First-principles data

crystal & space group & system & theory & remark & result & measured \\
\hline
monoclinic Co2Zr2Ge & C2/c & - & DFT-r2SCAN & - & nearest neighbours (Co–Co) 2.22 Å; nearest neighbours (Co–Ge) 2.42 Å; nearest neighbours (Zr–Co) 2.69 Å & - \\
monoclinic Cs4CmO4 & C2/m & - & r2SCAN+rVV10 & - & calculated least direct gap 0.82 eV & - \\
tetragonal Cu2Te2O5Cl2 & P-4 & - & DFT-r2SCAN & without LO-TO splitting & top optical phonon 755 cm⁻¹ & - \\
tetragonal ordered Mg0.6Cd0.4O & P4/nmm & - & DFT-r2SCAN & - & energy of formation -2.22 eV per atom & - \\
hexagonal Zn4BiKO7 & P63mc & - & r2SCAN shifted to the HSE06 gap & - & calculated onset above band gap 0.02 eV; onset of direct absorption at 10 per μm 2.16 eV; direct absorption at 589 nm 9.6 per μm; efficiency of an ideal solar cell 0.5 μm thick by direct absorption 30.9 % & - \\
monoclinic Zn2MgSe3 & Cc & substitutional N impurity at the Se site (N_Se), site 4a at 0.37 0.41 0.12, in the growth that favours it most & r2SCAN with HSE06 band edges & further charges may be stable & formation energy with Fermi level in mid gap 1.62 eV & - \\
cubic Al16Pd7Ti6 & Fm-3m & - & r2SCAN+rVV10 & - & shear modulus 78 GPa; Young's modulus 197 GPa & - \\
CsCl-type PrCd(100)/cubic Ar(100) interface & - & - & r2SCAN+rVV10 with HSE06 band edges & this method failed a lab check: a barrier's change between two metals on one substrate; 4f levels left out & electron barrier 2.01 eV; hole barrier 8.40 eV & - \\
monoclinic C2H14B2N2 & P21/c & - & r2SCAN+rVV10 & - & volume 7.9 Å³ per atom & volume 8.33 Å³/atom (100 K, diffraction) \\
tetragonal Ba2ZrO4(001)/trigonal BaMg2Bi2(0001) interface & - & - & r2SCAN+rVV10 & - & work of separation 1.10 J/m²; shortest distance across 1.97 Å; interface dipole -3.07 eV & - \\
orthorhombic copper germanate & - & - & r2SCAN+rVV10 & - & bulk modulus 64 GPa & bulk modulus 40 GPa \\
tetragonal Sn2AuAgPd & P4/nmm & - & DFT-r2SCAN & - & interband ε2 (3 eV) 9.0; interband ε2 (5 eV) 4.9 & - \\
orthorhombic ordered Mg0.625Zn0.375 & Cmmm & - & DFT-r2SCAN & - & reflectance (450 nm) 86 %; reflectance (550 nm) 85 %; reflectance (633 nm) 85 %; reflectance (650 nm) 85 % & - \\
AgGaTeS & Cc & - & r2SCAN+rVV10 & - & gap slope with pressure 62.7 meV/GPa; calculated gap slope with log volume -3.62 eV; calculated least direct gap slope with log volume -3.62 eV; hydrostatic bulk modulus 57.8 GPa & - \\
CaZnO2 & Pnma & holes & r2SCAN with spin–orbit coupling & - & highest power factor over relaxation time (300 K) 26 ×10¹⁰ W/(m K² s); highest power factor over relaxation time (600 K) 51 ×10¹⁰ W/(m K² s); highest power factor over relaxation time (900 K) 65 ×10¹⁰ W/(m K² s) & - \\
KCo5S8 & C2/m & - & DFT-r2SCAN & - & mean Bader basin volume (K) 20.0 Å³; mean Bader basin volume (Co) 9.1 Å³; mean Bader basin volume (S) 20.0 Å³ & - \\